Computed values

tetragonal Al3AgAs2Se2 [P-4m2, tetragonal] | HSE06 | calculated E_g^dir 2.07 eV
monoclinic AlLiSeBr2 [Cc, monoclinic], gap: HSE06, wavelength: 589, thickness: 500 | an independent-particle absorption spectrum (r²SCAN, shifted to HSE06's gap) | calculated blueshift of the optical absorption onset from the electronic band gap 0.18 eV | polarization-dependent absorption edge shift 0.39 eV | α(589 nm) 0.00 per μm | theoretical maximum solar cell efficiency for a film 500 nm thick 0.0 % | n at 589 nm 1.94 | double refraction for 589 nm light 0.081
Nb3Ru2Al [P4/mmm] | GGA-PBEsol | product of resistivity and electron mean free path in the ab plane 8.217 10⁻¹⁶ Ω m² | (ρλ)_c 25.42 10⁻¹⁶ Ω m² | Poisson's ratio (Hill) 0.328 | isotropic aggregate V_P 5.741 km s⁻¹ | S-wave velocity of the polycrystalline material 2.902 km s⁻¹ | Debye temperature (elastic) 384.8 K
D022 NbPd3 [I4/mmm], +3.6% shear strain between [001] and [110] | PET-OMAD-S (machine-learned potential) | strain energy E_s 6.981 meV/atom | stress in shear 4.157 GPa
InSbSe3 [R3m], sheet, 1 layer | PBEsol+D3(BJ) | E_f -0.3 eV/atom
orthorhombic BeSiO3 [Ibca, orthorhombic] | r²SCAN | magnetization M 0.0 μ_B/atom
BeB2C2 [Imm2] | HSE06 | calculated bandgap 1.6 eV
tetragonal AlGa2N3 [I-4m2, tetragonal], on the lattice of In2AlN3 | r²SCAN | hole eff. mass (directional harmonic avg.) 0.324 mₑ
L12 Pt3In [Pm-3m], -1% biaxial strain in the (001) plane | GGA-PBEsol | calculated bandgap 0.0 eV [expt.: unstrained Pt3In (Cu3Au type, Pm-3m): band gap 0 eV (a metal, no gap)]
3C-SiC, at 2 GPa | GFN1-xTB (tight binding) | calculated direct band gap 3.842 eV [expt.: SiC (3C, F-43m) at ambient pressure: smallest direct gap 6.0 eV (298 K)]
SmNiCoO4 [P2/m] | a learned potential, on a structure that the potential relaxed and DFT didn't | MLIP-relaxed volume (no DFT relaxation) 11.68 Å3/atom | MLFF formation energy E_form of the MLFF-optimised structure without DFT re-optimisation -2.041 eV/atom | ML-potential decomposition energy (negative if stable, structure relaxed by the potential and not by DFT) 171 meV/atom
tetragonal Ni2Mg7O10 [P4/mmm, tetragonal], double counting: following, kelvin: 600 | PBEsol+DMFT at 600 K | proportion of states on the magnetic ions at the poorer edge of the DMFT band gap, defined as 0 if the gap is absent or set by a broad band 0.0 %
ZnBi2Se4 [R-3m], sheet, 1 layer | PET-MAD-S 1.6+D3(BJ) (machine-learned potential) | cleaving energy 0.4 J m⁻²
L12 InAg3 | PET-OMAD-S (machine-learned potential) | bulk modulus B 94 GPa
PH2Cl2 [P1] | r²SCAN+D4 | volumetric mass density 1.78 g/cm3 | energy above the lowest-energy combination of other phases 63 meV/atom
hcp Ag, +2% uniaxial strain along [1-100] | GGA-PBE | electronic DOS in a window of about ±0.2 eV centered on the Fermi energy 0.287 states/eV per atom | avg. Fermi velocity v_F 12.98 10⁵ m/s
tetragonal Ba(OH)Cl·2H2O [P4/nmm, tetragonal] | r²SCAN+rVV10 | G 16 GPa | Young's modulus E 41 GPa
monoclinic VCrF4 [P21/c, monoclinic] | r²SCAN+U | volumetric mass density 4.23 g/cm3
NaTlO2 [R-3m], at 4.5 GPa | GGA-PBEsol | lattice parameter a 3.329 Å | c-axis length 16.06 Å | volumetric mass density 8.387 g/cm3 | mean NN distance 2.315 Å | minimum first-shell distance around O 2.286 Å | distance from O to its farthest first-shell neighbor 2.400 Å [expt.: NaTlO2 (CsCl2I type, R-3m) at ambient pressure: a = 3.351, c = 16.52 Å]
arsenopyrite FeAsS | GGA-PBEsol | lattice parameter a 5.661 Å | b lattice parameter 5.593 Å | c-axis length 5.684 Å | volumetric mass density 6.491 g/cm3 | mean NN distance 2.224 Å | conventional-cell β 112.2 ° [expt.: a = 5.761, b = 5.684, c = 5.767 Å (single crystal, 298 K, single-crystal X-ray diffraction, on the paper's own axes), density 6.07 g/cm³ (arsenopyrite, specific gravity)]
Pb2SSe [Amm2] | r²SCAN+rVV10 | electron effective mass m* 0.17 mₑ
trigonal CdZn2Hg3S3Se3 [P31m, trigonal] | GLLB-SC | hole eff. mass (directional harmonic avg.) 0.186 mₑ
cotunnite-type SnCl2 | r²SCAN+rVV10 | volumetric mass density 3.90 g/cm3 | atomization energy per atom 3.24 eV/atom [expt.: density 3.95 g/cm³ (given as specific gravity), cohesive energy 870.6 kJ/mol (enthalpy of atomisation at 298.15 K)]
spinel Mg2SiO4, +2.4% uniaxial strain along [001], other dimensions held | HSE06@PBE | calculated bandgap 6.6 eV [expt.: unstrained Mg2SiO4 (forsterite, Pnma): optical gap 7.5 eV (single crystal, onset of absorption, possibly excitonic, band gap may be higher, optical transmission)]